DFT results

r2SCAN with HSE06 band edges run on Sr2Bi2O5 (P21/m), Cl on O's site, site 4f at 0.19 0.51 0.93, in the growth that favours it most finished: formation energy with Fermi level in mid gap = 1.49 eV
HSE run on CaMnF4 (C2/c) finished: calculated least direct gap = 5.56 eV
r²SCAN run on Sr2PdAuAs2 (P-6m2) finished: electrons per atom (filled shells, Pd 4d) = 9.5, band centre from the Fermi level (filled shells, Pd 4d) = -2.64 eV, electrons per atom (filled shells, Au 5d) = 9.7, band centre from the Fermi level (filled shells, Au 5d) = -4.86 eV, electrons per atom (filled shells, As 4s) = 1.7, band centre from the Fermi level (filled shells, As 4s) = -10.84 eV
r2SCAN+U run on SrMnF5 (C2/c) finished: energy above hull = 0.0 meV/atom, density = 3.50 g/cm³
HSEsol run on perovskite YTiO3 finished: calculated least direct gap = 1.98 eV [experimental value: band gap 1.0 eV (perovskite, Mott insulator)]
r²SCAN run on Cu3NiS4 (I-42m) finished: mean spins with what they induce (Ni) = 1.48 μB
r²SCAN run on CaVO2(PO4) (P21/c) finished: bulk modulus = 91 GPa
PBE+D3 run on alpha-Bi2O2(SeO3) (Aem2) finished: electronic permittivity = 5.21
rev-vdW-DF2 run on Bi4SiTe7 (P-3m1) finished: density = 7.36 g/cm³, energy above competing phases = 51 meV/atom
r2SCAN with HSE06 band edges run on CaGe2 on c-BN(110) (remark: this method failed its lab check) finished: electron barrier = 2.03 eV, hole barrier = 3.75 eV
PBEsol+DMFT run on Ti5Rh3 (P4/mmm) finished: largest lasting moment of a d shell in the paramagnet = 0.142 μB, largest instantaneous moment of a d shell = 1.625 μB, mass enhancement of the quasiparticles = 1.166
r²SCAN run on Cu2Au6Zn (C2/m) finished: states at the Fermi level per eV per atom of its element (Cu 3d) = 0.10, states at the Fermi level per eV per atom of its element (Au 5d) = 0.069, states at the Fermi level per eV per atom of its element (Zn 3d) = 0.005
r2SCAN+rVV10 run on TaNbSe4 (C2/m) finished: plasma frequency = 4.09 eV, rms Fermi velocity = 5.01 ×10⁵ m/s, resistivity times mean free path = 15.5 ×10⁻¹⁶ Ω m², lowest plasma frequency = 2.30 eV, highest plasma frequency = 4.84 eV, resistivity times mean free path along best axis = 11.8 ×10⁻¹⁶ Ω m²
r²SCAN run on α-MnTe (P63/mmc) finished: highest vibration at Γ, without the longitudinal shift = 182 cm⁻¹, share of the strongest infrared line in the strength of all = 71 %, strength of the strongest infrared line = 434 km/mol per formula unit, strength per volume of all the infrared lines = 12.51 km/mol per Å³, frequency of the strongest infrared line = 129 cm⁻¹ [experimental value: MnTe (F-43m): highest zone-centre phonon 190 cm⁻¹ (film, 17 K, Raman scattering)]
r²SCAN run on Rh4Pt3Zn (C2/m) finished: states at the Fermi level per eV per atom of its element (Rh 4d) = 1.61, states at the Fermi level per eV per atom of its element (Pt 5d) = 1.07, states at the Fermi level per eV per atom of its element (Zn 3d) = 0.023
r²SCAN run on V7Ni (I4/mmm) finished: Curie Weiss temperature = 6.6 K
HSE run on A-La2O3, lanthanum-site hafnium adjacent to lanthanum-site yttrium finished: binding energy (positive if they attract) (Hf_La(+1) + Y_La(0) → Hf_La–Y_La(+1)) = 0.17 eV
HSE run on X2 phase Y2SiO5, yttrium-site zirconium, site 8f at 0.14 0.12 0.84 finished: transition level above valence band (+1/0) = 5.43 eV, transition level below conduction band (+1/0) = 1.07 eV, transition level above valence band (0/-1) = 6.15 eV, transition level below conduction band (0/-1) = 0.35 eV
r²SCAN run on CaSiAs2 (I-42d) finished: electron Frohlich coupling = 1.19, electron polaron binding = 22 meV, electron polaron mass = 0.58 m_e, hole Frohlich coupling = 0.971, hole polaron binding = 19 meV, hole polaron mass = 0.41 m_e
r2SCAN+rVV10 run on RbTl2TaCl8 (P2/m) finished: electrons per atom (filled shells, Cl 3p) = 5.4, band centre from the valence band top (filled shells, Cl 3p) = -2.60 eV
r2SCAN shifted to the HSE06 gap run on Ac5Bi2O10Cl (C2/m) finished: onset of direct absorption at 1 per μm = 4.15 eV, calculated onset above band gap = 0.26 eV, onset of direct absorption at 10 per μm = 4.48 eV, direct absorption at 589 nm = 0.00 per μm, efficiency of an ideal solar cell 0.5 μm thick by direct absorption = 0.0 %
HSE run on SrCuIrO6 (C2) finished: calculated least direct gap = 1.72 eV
HSE run on In2SiCl6 (Fm-3m) finished: calculated band gap = 2.9 eV
r2SCAN+rVV10 run on Ac3AgSiSe7 (P63) finished: calculated band gap = 2.2 eV